First-principles data

We ran LAK on rocksalt HfN (space group Fm-3m) (uniaxially strained by -2.4% along [111]) and found that its density of states within about 0.2 eV of the Fermi level is 0.287 states/eV per atom and its mean Fermi velocity is 11.17 10⁵ m/s.
When Y5C (space group R-3m) is calculated with rVV10, the lowest optical phonon at the zone centre (negative if imaginary) is 29.62 cm⁻¹.
When CdMg2Se3 (space group C2/m) is calculated with DFT (r2SCAN), the calculated band gap is 1.03 eV.
We ran DFT (r2SCAN) on Sn2BaO3 (space group C2) (remark: signs depend on the cell's orientation) and found that its ions' part of the Pockels coefficient (r22) is 2.06 pm/V, its ions' part of the Pockels coefficient (r41) is 2.72 pm/V, its ions' part of the Pockels coefficient (r12) is 3.04 pm/V, its ions' part of the Pockels coefficient (r61) is -2.16 pm/V, its ions' part of the Pockels coefficient (r32) is 1.70 pm/V and its ions' part of the Pockels coefficient (r63) is 0.62 pm/V.
We ran DFT (r2SCAN) on CuIr2La2Si3 (space group Amm2) and found that its colour CIELAB (L*) is 74, its colour CIELAB (a*) is -1, its colour CIELAB (b*) is 6 and its colour CIELAB (C*) is 6.
When ZrHf2N (space group Cmmm) is calculated with DFT (r2SCAN), the highest phonon energy is 76 meV.
We ran r2SCAN+rVV10 on β-Hg3K2Ge2S8 and found that its volume is 25.6 Å³ per atom. Experiment gives it a volume of 25.76 Å³/atom (293 K, diffraction).
We ran HISS on a (010) surface slab of NiRuMo (ca. 8 Å thick, in the ordered crystal's own setting) and found that its calculated band gap is 0.00 eV.
When NbS2Br2 (space group P-1) (calculated at 300 K) is calculated with r2SCAN+rVV10, the lattice thermal conductivity (a) is 7.5 W/(m K), the lattice thermal conductivity (b) is 7.3 W/(m K) and the lattice thermal conductivity (c) is 2.0 W/(m K).
We ran DFT (r2SCAN) on La2Pd8P (space group Amm2) and found that its mean interband ε2 from 800 to 2500 nm is 36.
We ran DFT (r2SCAN) on Al3Hf2Ge3 (space group P-4m2) and found that its states at the Fermi level is 0.40 per eV per atom.
We ran DFT (r2SCAN) on TiWMn2 (space group Fm-3m) and found that its shear modulus is 134 GPa and its Young's modulus is 343 GPa.
We ran DFT (r2SCAN) on Hg2GeO4 (space group Fddd) and found that its quadrupole coupling size (O) is 6.42 MHz and its highest NQR line (O) is 1.74 MHz.
When the Al self-interstitial (Al(i)) in ordered In0.5Al0.5N (space group Pna2_1) is calculated with r2SCAN with HSE06 band edges (remark: further charges may be stable), the transition level above valence band (+3/+2) is 2.34 eV, the transition level below conduction band (+3/+2) is 0.44 eV, the transition level above valence band (+2/+1) is 2.62 eV, the transition level below conduction band (+2/+1) is 0.15 eV, the transition level above valence band (+1/0) is 2.75 eV and the transition level below conduction band (+1/0) is 0.03 eV.
We ran hybrid DFT (HSE06) on PuCe2Cs3Se6 (space group C2/m) and found that its calculated band gap is 2.34 eV.
When a Te atom occupying a S lattice site (TeS) in GeS2 (space group P4_2/nmc) (1/16 substitution) is calculated with optPBE-vdW, the substitution energy is 0.95 eV.
When a neutral N interstitial in PdGa5 (space group I4/mcm) (24-atom cell, Pd-rich) is calculated with DFT (LDA) (remark: doubtful: it includes the strain energy of another functional's geometry), the formation energy is -0.14 eV.
We ran DFT (r2SCAN) on a neutral Ti monovacancy (VTi) in TiCu4S4 (space group I-42m) (titanium-rich environment) and found that its unrelaxed formation energy is 5.51 eV and its change of net moment is 2 μB.
When Hf2Zr2O (space group P-3m1) is calculated with DFT (r2SCAN), the shear modulus is 53 GPa and the Young's modulus is 140 GPa.
When Hf2(CN2)N2 (space group P-3m1) is calculated with DFT (r2SCAN) (remark: without LO-TO splitting), the highest zone-center phonon is 2112 cm⁻¹.
When Aurivillius-phase Ta2Bi2SrO9 (space group Cmc2_1) is calculated with DFT (r2SCAN), the magnetic moment is 0.00 μB per atom.
When alpha-Ga2O3 (space group R-3c) is calculated with DFT (r2SCAN), the shear modulus is 104 GPa and the Young's modulus is 271 GPa. As measured, Ga2O3 (R-3c) has a Young's modulus of 283.4 GPa (film, (0001) face, nanoindentation). As measured, Ga2O3 (β, C2/m) has a shear modulus of 88 GPa (single crystal).
When LiYbW2O8 (space group P2/c) is calculated with RPBE, the volume is 13.0 Å³ per atom. Experimentally, it has a volume of 11.82 Å³/atom (diffraction).
When Ni3Co3Fe (space group P6_3/m) (-2.4% (0001) biaxial strain) is calculated with PBEsol+DMFT, the largest lasting moment of a d shell in the paramagnet is 2.165 μB and the largest instantaneous moment of a d shell is 2.539 μB.
When Zn2Pt2LaCa (space group P-3m1) is calculated with DFT (r2SCAN), the unscreened plasma energy of free electrons is 4.44 eV, the least unscreened plasma energy over polarisations is 3.57 eV, the lowest plasmon is 11.77 eV, the plasmonic quality −ε1/ε2 at 633 nm is 0.64, the sunlight absorbed by an opaque piece is 40 % and the daylight through a 10 nm film is 38 %.
We ran hybrid DFT (HSE06) on the Ga-B pair (Ga(i)–B(Ga)) in wurtzite GaN (space group P6_3mc) and found that its transition level above valence band (+1/0) is 3.05 eV and its transition level below conduction band (+1/0) is 0.15 eV.
When Zn4Pt4Sr3 (space group Immm) is calculated with DFT (r2SCAN), the permittivity at 633 nm (ε1) is -3.3 and the permittivity at 633 nm (ε2) is 16.
We ran hybrid DFT (HSE06) on AlW6Si (space group Pm-3) and found that its calculated band gap is 0.00 eV.
When Ba3CaPa2N6 (space group C2/m) is calculated with r2SCAN + spin-orbit coupling, the r2SCAN gap with the coupling is 0.15 eV.
We ran r2SCAN+rVV10 on InTe-I (remark: has imaginary modes) and found that its most imaginary phonon frequency is -31 cm-1.
We ran DFT (r2SCAN) on Heusler Ru2TiSn (space group Fm-3m) and found that its electrons per atom (filled shells, Sn 5p) is 2.7 and its band centre from the valence band top (filled shells, Sn 5p) is -4.72 eV.
We ran r2SCAN + spin-orbit coupling on Au2PtF6 (space group P2_1/c) (remark: The undoped crystal's own electrons and holes change the coefficient by 10 μV/K or more up to 10¹⁹ per cm³ at 600 K and up to 10²⁰ at 900 K, and the second set's often at heavier doping and lower temperature too. Those values hang on the gap, and on giving electrons and holes the same relaxation time. r2SCAN usually makes a gap too narrow. HSE06 gives these bands a gap of 1.52 eV) and found that its undoped conductivity over relaxation time (third, 300 K) is 5.3e-06 ×10¹⁸ per Ω m s, its undoped conductivity over relaxation time (third, 600 K) is 0.0046 ×10¹⁸ per Ω m s and its undoped conductivity over relaxation time (third, 900 K) is 0.049 ×10¹⁸ per Ω m s.